Calculated properties

DFT-r2SCAN run on Ag3Al4 (space group R-3m, rhombohedral) finished: E above hull = 14 meV/atom, atomization energy per atom = 3.30 eV per atom, electronic DOS g(E_F) = 0.29 per eV per atom, band-structure Sommerfeld coefficient γ_band = 4.83 mJ/(mol K²), mass density = 6.22 g/cm^3
DFT-r2SCAN run on RuScZn4 (space group F-43m, cubic) finished: E above hull = 0.0 meV/atom, atomization energy per atom = 3.06 eV per atom, electronic DOS g(E_F) = 0.60 per eV per atom, band-structure Sommerfeld coefficient γ_band = 8.46 mJ/(mol K²), mass density = 7.88 g/cm^3
PBEsol+DMFT run on O4TaW, (100)-cut slab, about 8 Å thick ({001} on the underlying tetragonal axes), with Nb for the outermost Ta finished: electronic heat capacity coefficient = 5.304 mJ/(mol K²)
r2SCAN, harmonic, at constant volume run on molybdenum dinitride (MoN2) (space group P-6m2, hexagonal) finished: constant-volume heat capacity at 298 K (r2SCAN, harmonic approximation) = 44.4 J/(mol K)
DFT-r2SCAN run on Ir2PSn (space group P2_1/c, monoclinic) finished: E above hull = 2 meV/atom, atomization energy per atom = 5.67 eV per atom, electronic DOS g(E_F) = 0.03 per eV per atom, band-structure Sommerfeld coefficient γ_band = 0.24 mJ/(mol K²), mass density = 13.12 g/cm^3, formation energy with SOC = -0.420 eV per atom
PET-OMAD-S (machine-learned potential) run on AuCu (space group R-3m, rhombohedral) finished: entropy at 298.15 K = 82.66 J/(mol K); vs observed: Cu0.5Au0.5 (P4/mmm): standard entropy 40.97 J/(mol K) (298.15 K, isothermal calorimetry)
r2SCAN+rVV10 run on KTbS2 (space group R-3m) finished: isochoric molar heat capacity at 50 K = 27.2 J/(mol K), isochoric molar heat capacity at 100 K = 61.6 J/(mol K), isochoric molar heat capacity at 200 K = 86.8 J/(mol K), isochoric molar heat capacity at 298 K = 93.6 J/(mol K), isochoric molar heat capacity at 600 K = 98.0 J/(mol K), isochoric molar heat capacity at 1000 K = 99.2 J/(mol K)
DFT-r2SCAN run on Ag3La6Zn (space group P2_1/m, monoclinic) finished: E above hull = 32 meV/atom, atomization energy per atom = 3.57 eV per atom, electronic DOS g(E_F) = 0.96 per eV per atom, band-structure Sommerfeld coefficient γ_band = 22.7 mJ/(mol K²), mass density = 6.85 g/cm^3
DFT-r2SCAN run on Ca2MnPt2 (space group Immm, orthorhombic) finished: E above hull = 0.0 meV/atom, atomization energy per atom = 4.61 eV per atom, electronic DOS g(E_F) = 0.47 per eV per atom, band-structure Sommerfeld coefficient γ_band = 5.50 mJ/(mol K²), mass density = 8.13 g/cm^3, formation energy with SOC = -0.831 eV per atom
r2SCAN+rVV10 run on non-crystalline Ti29.1Ba6.4O64.5 (remark: a learned potential made the glass) finished: phonon contribution to the entropy at room temperature = 2.31 k_B per atom, zero-point energy = 70.8 meV/atom
DFT-PBEsol run on MgCdSTe (space group R3m) finished: min. optical phonon freq. at Γ (imag. as negative) = 48.99 cm-1, isotropically averaged linear thermal expansion coefficient (TEC) at room temperature = 5.481 ×10⁻⁶ K⁻¹, Grüneisen parameter at room temperature = 0.539, C_p at room temperature = 94.12 J/(mol K), entropy at 298.15 K = 148.76 J/(mol K)
r2SCAN+rVV10 run on Al2LaSb4Sr2 (space group C2/m, monoclinic) finished: E above hull = 99 meV/atom, atomization energy per atom = 3.83 eV per atom, electronic DOS g(E_F) = 0.40 per eV per atom, band-structure Sommerfeld coefficient γ_band = 8.46 mJ/(mol K²), mass density = 5.10 g/cm^3, formation energy with SOC = -0.852 eV per atom
DFT-r2SCAN run on Al6ScTi (space group P4/mmm, tetragonal) finished: E above hull = 16 meV/atom, atomization energy per atom = 4.23 eV per atom, electronic DOS g(E_F) = 0.35 per eV per atom, band-structure Sommerfeld coefficient γ_band = 6.56 mJ/(mol K²), mass density = 3.25 g/cm^3
DFT-r2SCAN run on CuKS4Y2 (space group Cmcm, orthorhombic) finished: isochoric molar heat capacity at 50 K = 51.2 J/(mol K), isochoric molar heat capacity at 100 K = 117.6 J/(mol K), isochoric molar heat capacity at 200 K = 170.4 J/(mol K), isochoric molar heat capacity at 298 K = 184.8 J/(mol K), isochoric molar heat capacity at 600 K = 196.0 J/(mol K), isochoric molar heat capacity at 1000 K = 198.4 J/(mol K)
r2SCAN+U run on FeMn3O8 (space group P6_3mc, hexagonal) finished: phonon contribution to the entropy (T = 50 K) = 5 J/(mol K), phonon contribution to the entropy (T = 100 K) = 25 J/(mol K), phonon contribution to the entropy (T = 200 K) = 94 J/(mol K), phonon contribution to the entropy (T = 298 K) = 166 J/(mol K), phonon contribution to the entropy (T = 600 K) = 337 J/(mol K), phonon contribution to the entropy (T = 1000 K) = 481 J/(mol K)
DFT-r2SCAN run on AlCu (space group C2/m, monoclinic) finished: E above hull = 66 meV/atom, atomization energy per atom = 3.92 eV per atom, electronic DOS g(E_F) = 0.23 per eV per atom, band-structure Sommerfeld coefficient γ_band = 1.10 mJ/(mol K²), mass density = 5.74 g/cm^3; vs observed: AlCu (body-centered orthorhombic): density 5.13 g/cm³